Crystal & Space group & System & Theory & Remark & Result & measured \\
\hline
HfCrKS$_4$ & P2/m, monoclinic & - & r²SCAN & - & zz component of the K electric-field-gradient tensor in its principal axis system -2.74 ×10²¹ V/m²; potassium electric field gradient (EFG) asymmetry parameter 0.32; absolute value of the nuclear quadrupole coupling constant of potassium 4.00 MHz; highest zero-field quadrupole resonance frequency of the K nuclei 2.03 MHz; zz component of the Cr electric-field-gradient tensor in its principal axis system 1.25 ×10²¹ V/m²; chromium electric field gradient (EFG) asymmetry parameter 0.77 & - \\
Al1 Cr2 S6 Sc1 & R3 & - & r²SCAN & - & absolute difference between majority- and minority-spin VBM energies 0.16 eV; fully spin-polarised energy range at the bottom of the conduction band 0.53 eV & - \\
R-3m PdCoO2(01-15) on Im-3m W(100), fit 4 & - & - & r2SCAN+rVV10 & - & work of separation per unit area 4.69 J/m2; shortest interfacial contact distance 1.93 Å; CPD -0.188 eV & - \\
cotunnite-type SnCl$_2$ & - & - & r2SCAN+rVV10 & - & formation energy -1.2 eV/atom & formation enthalpy -325.1 kJ/mol, or -1.123 eV/atom (298 K, tabulated standard enthalpy of formation) \\
V4CN & C2/m & on the lattice of Ta4CN & revTPSS & - & calculated bandgap 0.0 eV & - \\
ZnHg$_2$CdS$_4$ & P3m1, trigonal & (11$\bar{2}$0)-oriented surface, thickness t = 10.1 Å & GGA-PBEsol & - & surface electron affinity χ 4.6 eV & - \\
MgSb$_2$O$_4$ & P4$_2$/mbc, tetragonal & (1 1 0)-oriented surface & r²SCAN & - & γ$_{surf}$ 0.3 J/m2 & - \\
Pt$_2$NbGe$_3$ & Pm, monoclinic & - & GGA-PBEsol & - & lowest q = 0 optical phonon frequency ν$_{opt}$ (minus sign if imaginary) 87.70 1/cm; electron-phonon coupling constant λ 0.508; electron mean free path (EMFP) at 300 K 3.950 nm & - \\
Pd$_4$Ni & I4/mmm, tetragonal & - & r²SCAN & - & d ln M/d ln V 0.40; hydrostatic bulk modulus 185 GPa & - \\
UK$_3$Si$_2$O$_8$ & P$\bar{3}$m1, trigonal & - & r2SCAN+U shifted to the HSE06 gap & - & refractive index in the long-wavelength limit 1.72; optical dielectric constant 2.95; refractive index n (λ = 589 nm) 1.75; long-wavelength birefringence 0.012; birefringence (λ = 589 nm) 0.014; V-number 28 & - \\
GaSb (110)/Mg$_2$NF (001) heterointerface & - & - & r2SCAN+rVV10 with HSE06 band edges & - & VBM of GaSb relative to Mg$_2$NF 1.42 eV; CBM of GaSb relative to Mg$_2$NF -1.64 eV & - \\
C$_{15}$H$_{16}$N$_2$S & P$\bar{1}$, triclinic & - & r2SCAN+rVV10 shifted to the HSE06 gap & - & refractive index in the long-wavelength limit 1.81; optical dielectric constant 3.29; refractive index n (λ = 589 nm) 1.87; long-wavelength birefringence 0.306; birefringence (λ = 589 nm) 0.353; V-number 19 & - \\
RuNbSi & P4/nmm, tetragonal & - & HSE & - & formation energy -0.7 eV/atom & - \\
Au$_4$AgGe & Amm2, orthorhombic & - & r²SCAN & - & interband ε$_2$ averaged over 800–2500 nm 59 & - \\
In$_2$MgGeN$_4$ & I$\bar{4}$2m, tetragonal & - & r²SCAN & - & formation energy -0.4 eV/atom & - \\
Ag6CrSiO8 & I41/amd & - & HSE06 with spin–orbit coupling & - & intrinsic a-axis conductivity per unit relaxation time (σ$_a$/τ) at T = 600 K 0.0054 ×10¹⁸ per Ω m s; intrinsic a-axis conductivity per unit relaxation time (σ$_a$/τ) at T = 900 K 0.086 ×10¹⁸ per Ω m s; conductivity-to-relaxation-time ratio (undoped, c direction, 600 K) 0.0069 ×10¹⁸ per Ω m s; conductivity-to-relaxation-time ratio (undoped, c direction, 900 K) 0.11 ×10¹⁸ per Ω m s & - \\
V$_2$CaO$_6$ & C2/m, monoclinic & - & HSE06+D3 & - & formation energy -2.6 eV/atom & formation enthalpy -2.6824 eV/atom (single crystal, 298 K) \\
Pb$_3$BaK$_2$O$_8$ & R3m, rhombohedral & - & r²SCAN & - & nearest-neighbour bond length d(Pb–O) 2.16 Å; nearest-neighbour bond length d(Ba–O) 2.48 Å; nearest-neighbour bond length d(K–O) 2.51 Å & - \\
L12 Pd$_3$Ti & Pm$\bar{3}$m, cubic & - & TPSS & doubtful: the average over energy may be far from the value at the Fermi level itself, and can even change the other way & density of states within about 0.2 eV of the Fermi energy 0.563 states/eV per atom; average v$_F$ 2.085 10⁵ m/s & - \\
Sn$_2$PtPdTi$_2$ & Pm, monoclinic & - & r²SCAN & - & average QTAIM atomic volume of Ti 11.4 Å^3; average QTAIM atomic volume of Pd 23.3 Å^3; average QTAIM atomic volume of Pt 26.6 Å^3; average QTAIM atomic volume of Sn 22.6 Å^3 & - \\
NaAgAlF6 & P42nm & - & r²SCAN & - & ΔE$_{hull}$ 52 meV/atom; cohesive energy of the solid 4.22 eV/atom; density 4.05 g cm⁻³ & - \\
Ga$_5$PtHf & P4/mmm, tetragonal & - & r²SCAN & metallic, and in good metals electrons carry most of the heat & B/G ratio 3.32; longitudinal speed of sound 4.04 km s⁻¹; v$_t$ 1.87 km s⁻¹; average sound velocity 2.11 km s⁻¹; θ$_{Debye}$ 243 K; κ$_{ph}$,min 0.65 W/m-K & - \\
Cu$_3$TaPo$_3$Se & R3m, rhombohedral & elements: metals & r²SCAN & another defect is cheaper & lowest E$_f$ (antisite pair) 2.79 eV & - \\
CdRbSbF$_6$ & P3, trigonal & - & r²SCAN & - & nearest-neighbour bond length d(Sb–F) 2.05 Å; nearest-neighbour bond length d(Cd–F) 2.18 Å; nearest-neighbour bond length d(Rb–F) 2.73 Å & - \\
Na$_2$RbTeF & P4/mmm, tetragonal & - & HSE & - & mean atomic volume 26 Å³/atom & - \\
Fe15Rh & Pm-3m & - & r²SCAN & - & Fe 3d orbital occupancy per atom 6.7; centroid of the occupied Fe 3d PDOS (E$_F$ = 0) -2.38 eV; Rh 4d orbital occupancy per atom 8.4; centroid of the occupied Rh 4d PDOS (E$_F$ = 0) -3.11 eV & - \\
alpha-NaFeO2-type HfSrN$_2$ & R$\bar{3}$m, rhombohedral & +1% equibiaxial strain in (0001) & TASK & - & calculated direct band gap 1.868 eV & - \\
GdTaC2 & R-3m & - & r²SCAN & - & maximum ρλ over the transport axes 49.1 ×10⁻¹⁶ Ω m² & - \\
RhRuTi$_4$ & P4/mmm, tetragonal & - & r²SCAN & - & density of states within about 0.2 eV of the Fermi energy 0.714 states/eV per atom & - \\
Ti$_2$O & Cmcm, orthorhombic & - & r²SCAN & - & rigidity modulus 100 GPa; Young's modulus 255 GPa; Poisson's coefficient ν 0.27; density 5.16 g cm⁻³; hydrostatic bulk modulus 185 GPa; A^U 0.22 & Ti2O (hexagonal, P-3m1): density 5 g/cm³ (X-ray density) \\
In$_2$La$_5$Ge & Pbam, orthorhombic & - & r²SCAN & - & density of states at the Fermi energy 0.80 per eV per atom & - \\
In$_2$MgBa$_2$As$_4$ & C2/m, monoclinic & - & r2SCAN+rVV10 & - & K$_0$ 46 GPa & - \\